First-principles data

monoclinic NiO<sub>4</sub>S (P2<sub>1</sub>/m) / r2SCAN+U+rVV10 shifted to the HSE06 gap / refractive index at 589 nm approximately along c* 1.65 / refractive index n along [010] at λ = 589 nm 1.77 / n (λ = 589 nm, E at 7° to a) 1.78; vs expt.: NiO4S (Cmcm): refractive index 1.695 (powder, at 589 nm, least principal value, grain immersion in white light)
monoclinic Br<sub>4</sub>MgZn (C2/m) / r2SCAN+rVV10 shifted to the HSE06 gap / index of refraction for 589 nm light polarized perpendicular to the bc-plane 1.95 / n (E ∥ c, λ = 589 nm) 1.99 / refractive index n along [010] at λ = 589 nm 1.99
KPbVO5 (C2/c) / r2SCAN shifted to the HSE06 gap / refractive index (589 nm, nearly ⊥ bc plane) 2.05 / refractive index n along [010] at λ = 589 nm 2.16 / refractive index n for 589 nm light polarised at 7° to the c axis 2.20
monoclinic Ca<sub>3</sub>Ce<sub>2</sub>HfP<sub>6</sub> (C2/m) / r2SCAN shifted to the HSE06 gap / refractive index at 589 nm approximately along c* 3.16 / refractive index n along [010] at λ = 589 nm 4.72 / n (λ = 589 nm, E at 5° to a) 4.75